When Sc2Ni2Ga intermetallic (Immm) is calculated with DFT-r2SCAN, the G-modulus is 43.1 GPa, the E is 115 GPa, the Poisson's ratio ν is 0.34, the ρ is 5.84 g/cm^3, the hydrostatic bulk modulus is 119 GPa and the universal anisotropy index (5G_V/G_R + K_V/K_R − 6) is 1.7. When C4HClN2S2 (P21/c) is calculated with r2SCAN+D3(BJ), the volume per atom is 16.2 Å3/atom. In the lab, it shows a volume of 16.40 Å³/atom (100 K, diffraction). When magnesium rhodium aluminum boride (Mg2Rh5AlB2) (P4/mbm) is calculated with DFT-r2SCAN, the Rh 4d projected DOS at the Fermi level (states/eV per Rh atom) is 0.30, the Al 3p projected DOS at the Fermi level (states/eV per Al atom) is 0.20 and the B 2p projected DOS at the Fermi level (states/eV per B atom) is 0.16. When CuNiO2 (C2/m) (at 600 K) is calculated with r2SCAN+U, the 50% thermal conductivity accumulation frequency is 88 cm⁻¹ and the 90% thermal conductivity accumulation frequency is 226 cm⁻¹. When AsEuFZn (P4/nmm) is calculated with DFT-r2SCAN, the √⟨u_c²⟩ of Eu at 298 K is 0.108 Å, the root-mean-square displacement of europium perpendicular to the c axis at 298 K is 0.092 Å, the √⟨u_c²⟩ of Zn at 298 K is 0.116 Å, the root-mean-square displacement of zinc perpendicular to the c axis at 298 K is 0.103 Å, the √⟨u_c²⟩ of As at 298 K is 0.096 Å and the root-mean-square displacement of arsenic perpendicular to the c axis at 298 K is 0.093 Å. We ran DFT-r2SCAN on MgNiSn3 intermetallic (C2/m) and found that its free-carrier plasma energy without interband screening is 4.71 eV, its lowest unscreened intraband plasma energy over electric-field directions is 3.13 eV, its lowest plasmon energy is 13.89 eV, its LSPR quality factor −ε′/ε″ (λ = 633 nm) is 0.57, its solar absorptivity of the opaque material is 30 % and its VLT (10 nm film) is 19 %. When Ca35N12RuTe18 (P1) is calculated with r2SCAN+rVV10, the G-modulus is 34 GPa and the E is 82 GPa. When BaN2Si (Cmce) is calculated with DFT-r2SCAN, the effective longitudinal optical phonon frequency is 52 meV. We ran DFT-r2SCAN on Y2PdGe3 (P6/mmm) and found that its ratio of absorption cross-section to particle volume for a small sphere suspended in water at wavelengths of 400 to 700 nm is 13 μm²/μm³ and its ratio of absorption cross-section to particle volume for a small sphere suspended in water at wavelengths of 700 to 1350 nm is 5.4 μm²/μm³. We ran DFT-r2SCAN on Y2Zn12Ga5 intermetallic (R-3m) and found that its minimum Ga–Ga interatomic distance is 2.49 Å, its minimum Zn–Zn interatomic distance is 2.53 Å, its Zn–Ga nearest-neighbor distance is 2.58 Å and its Y–Ga nearest-neighbor distance is 2.98 Å. We ran r2SCAN+rVV10 with HSE06 band edges on a bilayer with ZrSSe on top of PtTeSe (remark: this method failed a lab check: barrier for holes) and found that its valence-band edge of the bottom layer above that of the top layer is 0.619 eV. When FePt2In intermetallic (P4/mmm) is calculated with PET-OMat-S (machine-learned potential) (remark: not the ground state), the lowest optical-branch frequency at the BZ center (negative for an imaginary mode) is 72.24 cm⁻¹.